Calculated properties

At the HSE06 level, BiAlIrO6 (P312) shows a magnetic moment of 0.00 μ_B/atom. According to LDA, tin(IV) bromide (SnBr4) (I4/mmm) has an atomic volume of 29.4 Å³/atom. Experiment gives SnBr4 (P21/c) a volume of 38.96 Å³/atom (diffraction). At the PET-OMAD-S (machine-learned potential) level, TiTa2Ru3 (P4/mmm) shows a wavenumber of the lowest-lying optical phonon at the Brillouin zone centre (negative if imaginary) of 79.26 cm⁻¹. According to PBE, magnesium silicide (Mg2Si) (P6222) has a formation energy per atom of -0.01 eV per atom. Experimentally, Mg2Si (cubic, Fm-3m) has a formation enthalpy of -63.59 kJ/mol. According to r2SCAN, Rb2Zn3O4 (C2/c) has a magnetic moment of 0.00 μ_B/atom. According to PBEsol, Mg8Sn3Ge (Pm-3m) has a density ρ of 3.525 g/cm^3, an average nearest-neighbor distance of 2.839 angstrom, an a of 6.646 angstrom, a mean separation ⟨d⟩ between germanium and its 8 closest neighbors of 2.819 angstrom and a mean separation ⟨d⟩ between tin and its 8 closest neighbors of 2.898 angstrom. According to PBE, Sc2BSi2 (I4/mmm) has a computed energy band gap of 0.00 eV. According to HSE06@PBE, MgCdZn2O4 (Amm2) (-1.6% uniaxial strain along [010]) has a computed energy band gap of 2.29 eV. At the HSE (33% exact exchange) defect energies with mass action level, CuGaS2 alloyed with 47% CuGaSe2, co-doped with 10^20.7 cm⁻³ Zn and 10^20.7 cm⁻³ Ag and grown at 950 °C with an anion share of 1 and a Cu share of 1 shows a log10 of the hole concentration in cm⁻³ of 19.83, a log10 concentration at the solubility limit (at./cm³) of 20.78 and a supersaturation in energy terms of -0.00682 eV. At the r2SCAN+rVV10 level, beta-hafnium nitride bromide (R-3m) shows an E_exf of 16.5 meV/Å^2. According to r2SCAN+rVV10, Ba2MnO4 (I4/mmm) has a maximum magnetic moment on an individual atom of 2.46 μ_B, a saturation magnetic polarisation Js of 0.00 T and a magnetic energy difference ΔE = E_other − EFM (lowest-energy other order) of -50 meV per magnetic atom. According to r2SCAN, MgNiZnAl (F-43m) has an atomic volume of 13.9 Å³/atom. At the r2SCAN level, Li2AgAuO4 (P42/mnm) shows a formation energy per atom of -0.96 eV per atom. According to r2SCAN, Rb2GaCl7 (P21/m) has a formation energy per atom of -1.52 eV per atom. According to r2SCAN+U, Ni2F5 (C2/c) has a density ρ of 4.41 g/cm^3. According to r2SCAN, LaBeSiH (P4/nmm) has a formation energy per atom of -0.58 eV per atom. According to r2SCAN+rVV10, RbCuCdI6 (P2) has a computed Kane energy EP of the lowest direct interband transition of 2.77 eV. According to PBEsol, alpha-zirconium (P63/mmc) (at p = 6 GPa) has an intrinsic resistivity at 300 K of 47.1 micro-ohm cm. In the lab, Zr (P63/mmc) at ambient pressure shows a resistivity of 41 μΩ cm (293 K, soft). According to r2SCAN, BaLaNiRuO6 (R3) has a density ρ of 7.07 g/cm^3 and a crystal binding energy relative to isolated atoms of 5.68 eV per atom. According to RPBE, the (0001) facet of Hf4Zn2C3 (R-3m) has an E_ads(H) from RPBE of -0.05 eV. According to HSE06, NaCuHfSe2S (Cmcm) has a computed energy band gap of 1.23 eV. At the r2SCAN level, Pd3Tl2Bi (P6/mmm) shows a magnetic moment of 0.00 μ_B/atom. According to r2SCAN+rVV10, NaCrP2Se6 (C2) has a density ρ of 4.24 g/cm^3, a formation energy with respect to competing phases of -41 meV atom⁻¹ and a crystal binding energy relative to isolated atoms of 3.37 eV per atom. According to PBE, V2WReB4 (Imm2) has a density ρ of 11.09 g/cm^3, a formation energy with respect to competing phases of 16 meV atom⁻¹, a crystal binding energy relative to isolated atoms of 7.12 eV per atom and a N(EF) of 0.41 per eV per atom. At the r2SCAN level, strontium peroxide (SrO2) (C2/c) shows a magnetic moment of 0.00 μ_B/atom. At the r2SCAN+rVV10 level, Cu2MgSiTe4 (P-42m) shows a formation energy per atom of -0.28 eV per atom. At the r2SCAN+rVV10 level, TlCu4Se3 (P4/mmm) shows a formation energy per atom of -0.23 eV per atom. At the PBE level, GdSeF (P4/nmm) shows a maximum magnetic moment on an individual atom of 6.85 μ_B, a saturation magnetic polarisation Js of 0.00 T and a magnetic energy difference ΔE = E_other − EFM (lowest-energy other order) of -1 meV per magnetic atom. According to r2SCAN+U, NiRhO(AsO4) (C2/c) has a density ρ of 5.57 g/cm^3. At the PBEsol+DMFT at 600 K level, Ni4MnO5 (R-3m) (double counting: following, kelvin: 600) shows a smaller of the magnetic-ion shares of the valence and conduction band edge states in DMFT, taken as 0 when no gap exists or a wide band sets it of 0.0 %. According to r2SCAN, rhombohedral barium titanate has a high-frequency dielectric constant of 5.25, a wavenumber of the lowest optical phonon at the Γ point of 170 cm⁻¹ and a highest Γ-point phonon frequency including LO–TO splitting of 708 cm⁻¹. Experiment gives BaTiO3 (P4mm) an electronic permittivity of 5.8 (square of refractive index). At the r2SCAN level, Cs2TiS3 (Cmcm) shows a formation energy per atom of -1.64 eV per atom.